First-principles data

As measured, unstrained LaS (Fm-3m) has a volume of 24.24 Å³/atom (diffraction). PBE predicts that rock-salt LaS (-0.8% biaxial strain in the (001) plane) has a V/N of 25.0 Å^3/atom. PBEsol gives dolomite CaMgC2O6 (at 3 GPa) a CBM effective mass of 2.09 m₀. PET-MAD-S 1.6 (machine-learned potential) gives Ag2CuSn (I-4m2) (remark: doubtful: it relaxed to a cell whose proportions differ from the given one's by over 8%) a minimum optical phonon frequency ω_min at the Γ point (imaginary modes negative) of 91.42 1/cm. When B (amorphous) is measured, the smallest direct gap is 2.08 eV (298 K, onset of direct absorption, tentative assignment, 0.37 um film, optical absorption). vdW-DF2 predicts that alpha-B (R-3m) (-3% biaxial strain in the (0001) plane) has a calculated smallest direct gap of 1.446 eV. r2SCAN predicts that ZrTaC2 (P-6m2) has a phonon contribution to the basal-plane electrical resistivity at 300 K of 70.02 μΩ cm, a ρ_ph(300 K) along c of 47.26 μΩ cm, a λ of 1.615 and a mean free path l_e of conduction electrons at 300 K of 1.916 nm. r2SCAN gives CoNi4Ga6 (P4/mmm) a theoretical density of 8.49 g/cm^3, a crystal binding energy relative to isolated atoms of 3.98 eV per atom and a Fermi-level density of states of 0.52 per eV per atom. optB86b-vdW gives matlockite (PbClF) (P4/nmm) a total magnetic moment per atom of 0.00 μ_B/atom. PBEsol predicts that InAlO3 (R3m) has a bulk elastic modulus of 197 GPa.